First-principles data

crystal & space group & case & theory & result & measured \\
\hline
LuVO3 (100) & No. 62 & slab thickness = 5.5 Å & r2SCAN & conduction band minimum below the vacuum level 3.05 eV & - \\
Y3IrPd2Al3 & No. 189 & - & LDA & average DOS within approximately ±0.2 eV of the Fermi level 0.658 states/eV per atom & - \\
LiBa3Pu2O9 & No. 8 & - & r2SCAN & net spin magnetic moment including spin–orbit interaction 0.97 μB per formula unit & - \\
Cd2Hg2ZnS5 & No. 119 & -1.5% biaxial strain parallel to (001) & PBEsol & wavenumber of the lowest-lying optical phonon at the Brillouin zone centre (negative if imaginary) 25.64 cm-1 & - \\
TiPt2Zn (112) & No. 139 & - & RPBE & E_ads(H) from RPBE -0.09 eV & - \\
L12 Ni3Sn & - & - & MACE-MPA-0 (machine-learned potential) & volume 12.9 Å3/atom & volume = 13.03 Å³/atom (diffraction) \\
NaBeCrSe3 & Cmcm & - & r2SCAN & E_above_hull 64 meV per atom; atomization energy per atom 3.64 eV per atom; D_calc 4.40 g/cm3 & - \\
Th3N4 & R-3m & - & r2SCAN0 & ΔEf -1.91 eV per atom & formation enthalpy = -1290 kJ/mol (298 K, direct measurement of the heat of formation) \\